Measured properties

| compound | volume of the unit cell [Å³], measured |
|---|---|
| TaBe12 (ThMn12 type, I4/mmm, Z = 2, X-ray diffraction) | 227.7 |
| Bi2Se3 (rhombohedral quintuple-layer structure, hexagonal cell, R-3m, hexagonal axes, Z = 3, powder X-ray diffraction) | 425.5 |